First-principles data

Fe2TaIn (Fm-3m) / r²SCAN / volume scaling exponent of the magnetic moment 1.39 / K 151 GPa
FeCo3Al2 (P4/mmm) / r²SCAN / volume scaling exponent of the magnetic moment 0.66 / K 188 GPa
Ti5Fe4Sb4 (R3m) / r²SCAN / volume scaling exponent of the magnetic moment 5.40 / K 105 GPa
La2YMnS5 (Cmc2_1) / r²SCAN / volume scaling exponent of the magnetic moment 0.14 / K 70.7 GPa
Ti3Al (trititanium aluminide) (Pm-3n) / r²SCAN / volume scaling exponent of the magnetic moment 2.67 / K 110 GPa; vs observed: Ti3Al (P63/mmc): bulk modulus = 113 GPa
CaFeCoSi2 (I-4m2) / r²SCAN / volume scaling exponent of the magnetic moment 3.75 / K 102 GPa
TiMnPd2 (I4/mmm) / r²SCAN / volume scaling exponent of the magnetic moment 0.63 / K 153 GPa
CoNi5 (Amm2) / r²SCAN / volume scaling exponent of the magnetic moment 0.59 / K 222 GPa